crystal; symmetry; system; method; result; observed
hcp Ru; -; -; PET-OMAD-S (machine-learned potential); "lowest optical phonon at the zone centre (negative if imaginary) 207.0 cm⁻¹; mean linear thermal expansion coefficient at 300 K 5.767 10⁻⁶/K; thermal expansion coefficient across the c axis at 300 K 3.927 10⁻⁶/K; thermal expansion coefficient along the c axis at 300 K 9.448 10⁻⁶/K; mean Grüneisen parameter at 300 K 1.966; heat capacity at constant pressure at 300 K 23.18 J/(mol K)"; linear thermal expansion coefficient 6.7 10⁻⁶/K (polycrystal, 273 to 373 K), linear thermal expansion coefficient 6.7 10⁻⁶/K (hcp, in the basal plane, 300 K), linear thermal expansion coefficient 8.8 10⁻⁶/K (hexagonal, along c, 323 K), heat capacity 24.1 J/(mol K) (hexagonal, 298 K)
ZrOsSb; F-43m; -; PBEsol, quasi-harmonic to first order, at constant pressure; heat capacity at constant pressure at 300 K by PBEsol 75.3 J/(mol K); -
Cu3Au-type La3In; -; -; PBEsol, harmonic; "ratio of the lowest phonon gap's upper edge to its lower (1 if there is no gap) by PBEsol 1; zero-point energy by PBEsol 13.1 meV per atom; vibrational entropy at 298 K by PBEsol 214.8 J/(mol K)"; -
rhombohedral CsOsO3F3; R3, No. 146; -; r2SCAN+rVV10, harmonic, at constant volume; harmonic heat capacity at 298 K by r2SCAN 156.0 J/(mol K); -
CaRhH3; Pm-3m; -; r2SCAN, harmonic, at constant volume; harmonic heat capacity at 298 K by r2SCAN 67.0 J/(mol K); -
tetragonal LiSiBO4; I-4, No. 82; temperature: 300; self-consistent phonons (a learned potential corrected by r2SCAN, on DFT's structure as the potential relaxed it when warm); "vibrational free energy at 300 K by SCPH in a potential corrected to r2SCAN 95.7 meV per atom; vibrational entropy at 300 K by SCPH in a potential corrected to r2SCAN 74.9 J/(mol K); temperature from which it is stable by SCPH in a potential corrected to r2SCAN 0.0 K"; -
rock-salt CoO; Fm-3m; -; harmonic phonons (r2SCAN+U, with PBE+U's Born charges); "vibrational entropy at 298 K by r2SCAN+U 41.4 J/(mol K); lowest phonon among the waves that double the cell (negative if imaginary) by r2SCAN+U 150 cm⁻¹; ratio of the lowest phonon gap's upper edge to its lower (1 if there is no gap) by r2SCAN+U 1; highest phonon at Γ without the LO shift by r2SCAN+U 371 cm⁻¹; most imaginary phonon (negative, or 0 if there is none) by r2SCAN+U 0 cm⁻¹; lowest optical phonon at Γ (negative if imaginary) by r2SCAN+U 306 cm⁻¹"; standard entropy 53 J/(mol K) (298.15 K, evaluated compilation), highest zone-centre phonon 335.7 cm⁻¹ (rocksalt, paramagnetic, single crystal, 295 K, infrared reflectivity)
Li8Ca3MgF16; P4mm; -; r2SCAN, harmonic, at constant volume; harmonic heat capacity at 298 K by r2SCAN 574 J/(mol K); -
hexagonal Li3BO3; P6_3/m, No. 176; -; PBEsol, harmonic, at constant volume; harmonic heat capacity at 298 K by PBEsol 112.0 J/(mol K); -
pyrite-type AuSb2; -; -; PET-OMAD-S (machine-learned potential); "lowest optical phonon at the zone centre (negative if imaginary) 45.46 cm⁻¹; mean linear thermal expansion coefficient at 300 K 10.35 10⁻⁶/K; mean Grüneisen parameter at 300 K 1.553; heat capacity at constant pressure at 300 K 74.01 J/(mol K); entropy at 298.15 K 134.19 J/(mol K)"; heat capacity 76.02 J/(mol K) (298.15 K, adiabatic calorimetry), standard entropy 119.2 J/(mol K) (298 K)
rhombohedral DyMg5CuAg3; R3m, No. 160; -; PBEsol, quasi-harmonic to first order, at constant pressure, with the electrons' part, if any; heat capacity at constant pressure at 300 K by PBEsol 250 J/(mol K); -
rock-salt TlCl; -; -; PBEsol; "mean linear thermal expansion coefficient at 300 K 34.29 10⁻⁶/K; mean Grüneisen parameter at 300 K 1.889; heat capacity at constant pressure at 300 K 52.12 J/(mol K); entropy at 298.15 K 111.50 J/(mol K)"; "TlCl (CsCl type, Pm-3m): Grüneisen parameter 2.421 (298 K); TlCl (Pm-3m): linear thermal expansion coefficient 53 10⁻⁶/K (293 to 333 K), heat capacity 50.9 J/(mol K) (298 K), standard entropy 111.25 J/(mol K) (298 K)"